crystal  symmetry  system  functional  remark  result  measured
CdZn3Sn2O8  R-3m  neutral Zn vacancy, 28-atom cell  HSEsol  -  calculated widest band gap in the vicinity of the Fermi level 1.145 eV; calculated E_gap (HOMO-LUMO) 0.000 eV; total spin magnetic moment of the cell 2 μB; maximum local spin moment 0.368 μB  -
theta-Al2O3  -  -  HSE06 hybrid DFT  -  calculated widest band gap in the vicinity of the Fermi level 6.493 eV; calculated E_gap (HOMO-LUMO) 6.493 eV  band gap 7.4 eV (θ)
α-MoO3  Pnma  Fe substituting for Mo, 12.5% Fe  HISS  -  calculated widest band gap in the vicinity of the Fermi level 3.131 eV; calculated E_gap (HOMO-LUMO) 3.131 eV; total spin magnetic moment of the cell 2 μB; maximum local spin moment 1.870 μB  undoped MoO3 (Pnma): band gap 2.8 eV (powder, diffuse reflectance)
RbKMgH4  No. 107  neutral K vacancy defect, 63-site supercell  r2SCAN meta-GGA  -  calculated widest band gap in the vicinity of the Fermi level 3.937 eV; calculated E_gap (HOMO-LUMO) 0.000 eV  -
ordered MoS1.5Se0.5  No. 187  -  r2SCAN meta-GGA  -  calculated widest band gap in the vicinity of the Fermi level 0.871 eV; calculated E_gap (HOMO-LUMO) 0.871 eV  MoS1.5Se0.5 (alloy, P63/mmc): optical gap 1.79 eV (1 layer, photoluminescence)
Ag2PbGeS4  Ama2  Br substituting for S (site 3 of 3), 4.17% Br  DFT-LDA  -  calculated widest band gap in the vicinity of the Fermi level 0.751 eV; calculated E_gap (HOMO-LUMO) 0.000 eV  undoped Ag2PbGeS4 (Ama2): band gap 1.82 eV (absorption onset)
In2Ga5As5Sb2  No. 8  -  HISS  -  calculated widest band gap in the vicinity of the Fermi level 0.359 eV; calculated E_gap (HOMO-LUMO) 0.359 eV  -
NiAs-type BaO  No. 194  Lu atom occupying a Ba lattice site, with 4.17% lutetium  HSE06 hybrid DFT  doubtful: the k-mesh, or the interpolation on it, may be too coarse  calculated widest band gap in the vicinity of the Fermi level 3.425 eV; total spin magnetic moment of the cell 1 μB; maximum local spin moment 0.011 μB  undoped BaO (NaCl structure, Fm-3m): band gap 3.98 eV (2 K, direct, at X)
CuGa3P2Se2  No. 115  Si atom occupying a P lattice site, with 12.5% silicon  WC  -  calculated widest band gap in the vicinity of the Fermi level 0.494 eV; calculated E_gap (HOMO-LUMO) 0.000 eV  -
CdI2-type HfSe2  -  Te atom occupying a Hf lattice site, with 11.1% tellurium  HSE06 hybrid DFT  -  calculated widest band gap in the vicinity of the Fermi level 1.413 eV; calculated E_gap (HOMO-LUMO) 1.413 eV  undoped HfSe2 (P-3m1): band gap 1.13 eV
ordered Mg0.5Zn1.5SiO4  No. 44  neutral O vacancy defect (next to 1 Mg, 2 Si and 1 Zn), 28-site supercell  GW (G₀W₀@r2SCAN)  -  calculated widest band gap in the vicinity of the Fermi level 3.681 eV; calculated E_gap (HOMO-LUMO) 3.681 eV  -
Bi2STeI2  -  Br substituting for I (site 2 of 2) in a sheet, 1 in 12  HSE06 hybrid DFT  -  calculated widest band gap in the vicinity of the Fermi level 1.997 eV; calculated E_gap (HOMO-LUMO) 1.997 eV  -